First-principles data

Calculations on MgN2 (#166) with r²SCAN, harmonic yield an upper-to-lower edge frequency ratio of the lowest phonon band gap (r2SCAN, 1 if no gap) of 2.63, a zero-point energy (ZPE) calculated with r2SCAN of 83.7 meV per atom and a r2SCAN vibrational entropy at 298 K of 47.4 J/(mol K).
Calculations on BaSrSn6 (#187) with r²SCAN yield an energy above the convex hull of 56 meV per atom, a crystal binding energy relative to isolated atoms of 3.36 eV atom⁻¹, a total density of states (TDOS) at E_F of 0.37 per eV per atom, a Sommerfeld parameter γ from the bare DOS at E_F of 7.04 mJ/(mol K²), a mass density of 6.26 g/cc and a formation energy per atom including spin-orbit coupling of -0.432 eV atom⁻¹.
Calculations on CaNbO4 (#2) with r²SCAN yield a heat capacity at 50 K and constant volume of 15.6 J/(mol K), a heat capacity at 100 K and constant volume of 46.2 J/(mol K), a heat capacity at 200 K and constant volume of 90.0 J/(mol K), a heat capacity at 298 K and constant volume of 112.8 J/(mol K), a heat capacity at 600 K and constant volume of 137.4 J/(mol K) and a heat capacity at 1000 K and constant volume of 145.2 J/(mol K).
With r²SCAN, we obtain for ScPt2Zn2 (#11) an energy above the convex hull of 50 meV per atom, a crystal binding energy relative to isolated atoms of 4.50 eV atom⁻¹, a total density of states (TDOS) at E_F of 0.38 per eV per atom, a Sommerfeld parameter γ from the bare DOS at E_F of 4.45 mJ/(mol K²), a mass density of 12.13 g/cc and a formation energy per atom including spin-orbit coupling of -0.805 eV atom⁻¹.
With PBEsol+DMFT, we obtain for the CaRuIrSi2 (100) surface (#119) (4.1 Å film) an electronic heat capacity coefficient of 10.020 mJ/(mol K²).
With r²SCAN, we obtain for Zr2CS MAX phase (P63/mmc) a heat capacity at 50 K and constant volume of 8.8 J/(mol K), a heat capacity at 100 K and constant volume of 35.6 J/(mol K), a heat capacity at 200 K and constant volume of 68.0 J/(mol K), a heat capacity at 298 K and constant volume of 82.0 J/(mol K), a heat capacity at 600 K and constant volume of 94.8 J/(mol K) and a heat capacity at 1000 K and constant volume of 98.0 J/(mol K).
Calculations on CaLa3N4 (#221) with r²SCAN yield an energy above the convex hull of 72 meV per atom, a crystal binding energy relative to isolated atoms of 5.42 eV atom⁻¹, a total density of states (TDOS) at E_F of 0.50 per eV per atom, a Sommerfeld parameter γ from the bare DOS at E_F of 9.44 mJ/(mol K²) and a mass density of 6.03 g/cc.
With PBEsol+DMFT, we obtain for TiNb2CN2 (P3m1) an electronic heat capacity coefficient of 14.658 mJ/(mol K²).
With r²SCAN, we obtain for SrFe5P3 (Cmcm) an energy above the convex hull of 61 meV per atom, a crystal binding energy relative to isolated atoms of 4.41 eV atom⁻¹, a total density of states (TDOS) at E_F of 0.50 per eV per atom, a Sommerfeld parameter γ from the bare DOS at E_F of 10.62 mJ/(mol K²) and a mass density of 5.84 g/cc.
Calculations on Fe2Ni7Zn2 (P-1) with r²SCAN yield an energy above the convex hull of 100 meV per atom, a crystal binding energy relative to isolated atoms of 4.15 eV atom⁻¹, a total density of states (TDOS) at E_F of 0.63 per eV per atom, a Sommerfeld parameter γ from the bare DOS at E_F of 16.3 mJ/(mol K²) and a mass density of 8.83 g/cc.
With r²SCAN, we obtain for Ti4Ru5In (#123) an energy above the convex hull of 0.0 meV per atom, a crystal binding energy relative to isolated atoms of 5.97 eV atom⁻¹, a total density of states (TDOS) at E_F of 0.23 per eV per atom, a Sommerfeld parameter γ from the bare DOS at E_F of 5.4 mJ/(mol K²) and a mass density of 9.09 g/cc.
Calculations on hexagonal iron monogermanide (FeGe) with PBEsol+DMFT yield an electronic heat capacity coefficient of 40.20 mJ/(mol K²). In the lab, FeGe (P213) shows a Sommerfeld coefficient of 10.6 mJ/(mol K²) (at low temperatures, from the heat capacity, on single crystals).
Calculations on NaFeO2 (P41212) with r²SCAN+U yield a heat capacity at 50 K and constant volume of 14.0 J/(mol K), a heat capacity at 100 K and constant volume of 36.8 J/(mol K), a heat capacity at 200 K and constant volume of 65.6 J/(mol K), a heat capacity at 298 K and constant volume of 79.2 J/(mol K), a heat capacity at 600 K and constant volume of 93.6 J/(mol K) and a heat capacity at 1000 K and constant volume of 97.2 J/(mol K). Experimentally, NaFeO2 (phase not stated) has a heat capacity of 84.24 J/(mol K) (296.11 K).
With PBEsol+DMFT, we obtain for the MgIrCoAl (110) surface (#216) (16.8 Å film) an electronic heat capacity coefficient of 16.644 mJ/(mol K²).
With r²SCAN, we obtain for CmZr2F12 (#12) an energy above the convex hull of 15 meV per atom, a crystal binding energy relative to isolated atoms of 5.54 eV atom⁻¹, a total density of states (TDOS) at E_F of 0.35 per eV per atom, a Sommerfeld parameter γ from the bare DOS at E_F of 0.99 ×10⁻⁴ k_B/K per atom, a mass density of 5.50 g/cc and a net magnetisation of 6 μB per formula unit.
Calculations on LaMn2Al3 (P6/mmm) with r²SCAN yield an energy above the convex hull of 0.0 meV per atom, a crystal binding energy relative to isolated atoms of 3.93 eV atom⁻¹, a total density of states (TDOS) at E_F of 0.38 per eV per atom, a Sommerfeld parameter γ from the bare DOS at E_F of 5.46 mJ/(mol K²) and a mass density of 4.80 g/cc.
Calculations on Zr4PN3 (Pm-3m) with PET-OMAD-S (machine-learned potential) yield a mean coefficient of linear thermal expansion at T = 300 K of 8.577 ×10⁻⁶ K⁻¹, a thermodynamic Grüneisen parameter γ_th at 300 K of 2.036, a C_p at 300 K of 169.84 J/(mol K) and a S at 298.15 K of 190.72 J/(mol K).
With PBEsol+DMFT, we obtain for CoPd3 (#166) (at 5 GPa) an electronic heat capacity coefficient of 93.76 mJ/(mol K²).
Calculations on Pd6Au5As (#71) with r²SCAN yield an energy above the convex hull of 3 meV per atom, a crystal binding energy relative to isolated atoms of 3.91 eV atom⁻¹, a total density of states (TDOS) at E_F of 0.28 per eV per atom, a Sommerfeld parameter γ from the bare DOS at E_F of 7.9 mJ/(mol K²), a mass density of 14.55 g/cc and a formation energy per atom including spin-orbit coupling of -0.192 eV atom⁻¹.
Calculations on LaCuTe2 (#14) with r²SCAN+rVV10 yield a heat capacity at 50 K and constant volume of 51.2 J/(mol K), a heat capacity at 100 K and constant volume of 82.0 J/(mol K), a heat capacity at 200 K and constant volume of 94.8 J/(mol K), a heat capacity at 298 K and constant volume of 97.6 J/(mol K), a heat capacity at 600 K and constant volume of 99.2 J/(mol K) and a heat capacity at 1000 K and constant volume of 99.6 J/(mol K).
With r²SCAN, we obtain for V3FeCo4 (#38) an energy above the convex hull of 153 meV per atom, a crystal binding energy relative to isolated atoms of 4.72 eV atom⁻¹, a total density of states (TDOS) at E_F of 0.58 per eV per atom, a Sommerfeld parameter γ from the bare DOS at E_F of 11.04 mJ/(mol K²) and a mass density of 7.92 g/cc.
Calculations on Ti7TaC8 (#225) with a learned potential, quasi-harmonic to first order, at constant pressure, on a structure that the potential relaxed and DFT didn't yield a molar heat capacity C_p at 300 K using a machine-learning force field of 274 J/(mol K).
With r²SCAN, we obtain for NbMn2Pd9 (#123) an energy above the convex hull of 14 meV per atom, a crystal binding energy relative to isolated atoms of 4.56 eV atom⁻¹, a total density of states (TDOS) at E_F of 0.55 per eV per atom, a Sommerfeld parameter γ from the bare DOS at E_F of 15.5 mJ/(mol K²) and a mass density of 10.69 g/cc.
With r²SCAN, we obtain for K2Be(C2O4)2 (potassium beryllium oxalate) (#62) an entropy of lattice vibrations at 50 K of 30 J/(mol K), an entropy of lattice vibrations at 100 K of 90 J/(mol K), an entropy of lattice vibrations at 200 K of 194 J/(mol K), an entropy of lattice vibrations at 298 K of 274 J/(mol K), an entropy of lattice vibrations at 600 K of 459 J/(mol K) and an entropy of lattice vibrations at 1000 K of 624 J/(mol K).